Computed values

Li2PtAl3O6 (space group R-3m), pH: 7 / a Pourbaix diagram (r²SCAN, with tabulated energies of ions and oxides) / driving force to decompose in water at pH 7 and 0.8 V: 0.13 eV per atom / share of its atoms other than O and H that dissolve or leave as gas at pH 7 and 0.8 V: 33 %